According to r2SCANh, AgSbTeO6 in Imma, #74 has a net magnetic moment of 0.00 μB per atom.
At the GGA-PBEsol level, H4NiNBr3 in P63, #173 shows a net magnetic moment of 0.22 μB per atom.
According to r²SCAN, Nd5Ni2Bi in I4/mcm, #140 (remark: 4f moments left out) has a net magnetic moment of 0.05 μB per atom.
According to r2SCAN+rVV10, CoNi5 in Cmmm, #65 has a net magnetic moment of 0.93 μB per atom.
At the r2SCAN+rVV10 level, OsO2 in P42/mnm, #136 shows a net magnetic moment of 0.00 μB per atom.
At the r²SCAN level, Cr6B in P4/mmm shows a net magnetic moment of 0.38 μB per atom.
At the r²SCAN level, Mn2Ni in Pnma, #62 shows a net magnetic moment of 0.00 μB per atom.
According to GGA-PBEsol, V3Mo2Ge3 in P63/mcm has a net magnetic moment of 0.00 μB per atom.
According to SOGGA, Zr2CrMn2Fe in C2/m, #12 (remark: doubtful) has a net magnetic moment of 0.45 μB per atom.
According to r2SCAN+U+rVV10, TlSrMnBr5 in C2/c, #15 has a net magnetic moment of 0.00 μB per atom.
When FeGe (cubic B20, P213) is measured, the saturation moment per atom is 0.5 μB. At the HSE level, hexagonal FeGe shows a net magnetic moment of 1.36 μB per atom.
According to r2SCAN+rVV10, Ca5UN5 in C2/m (remark: the magnetic order is undecided) has a net magnetic moment of 0.09 μB per atom.
At the r²SCAN level, Sc4Co3Al16 in P4/mmm, #123 shows a net magnetic moment of 0.05 μB per atom.
At the GGA-PBEsol level, VCo2Ni in R-3m shows a net magnetic moment of 0.15 μB per atom.
According to HSEsol, Cs16CaHg7I8Br24 in Cm, #8 has a net magnetic moment of 0.00 μB per atom.
At the GGA-PBEsol level, Fe2BiSbO8 in Immm, #71 (uniaxial strain ∥ [100]: +2.4%, transverse dimensions constant) shows a net magnetic moment of 0.00 μB per atom.